First-principles data

At the DFT-r2SCAN level, AlRuO4 (Pnc2, No. 30) shows a ΔH_f of -2.0 eV per atom.

According to optB86b-vdW, LaInBr4 (I41/amd, No. 141) has a density ρ of 4.76 g/cc and a signed distance to the hull of all other phases (positive above) of 75 meV atom⁻¹.

According to DFT-r2SCAN, B2 CoAl (+2.25% uniaxial strain along [110]) has a min. optical phonon freq. at Γ (imag. as negative) of 321.9 cm-1.

According to DFT-r2SCAN, Ta4C3 (Pm-3m, No. 221) has an atomic volume of 12 Å³/atom.

According to DFT-r2SCAN, Cu2ZnSiS4 (Pmn21) has a density ρ of 4.04 g/cc, a signed distance to the hull of all other phases (positive above) of -15 meV atom⁻¹ and a cohesive energy (E_coh) of 3.90 eV per atom. In the lab, Cu2ZnSiS4 (Pmn21) shows a density of 3.964 g/cm³ (orthorhombic, calculated from X-ray cell).

According to DFT-r2SCAN, hexagonal close-packed Sn has an atomic volume of 27 Å³/atom. When Sn (I41/amd) is measured, the volume is 27.06 Å³/atom (298 K, diffraction).

According to PET-MAD-S 1.6 (machine-learned potential), anti-CdI2-type Ta2C (-3.6% biaxial strain in the (0001) plane, other dimensions held) (remark: without LO-TO splitting) has a highest Γ-point phonon frequency of 670 cm-1.

At the PET-MAD-S 1.6 (machine-learned potential) level, SrAlSiH (P3m1) shows an atomic volume of 19 Å³/atom.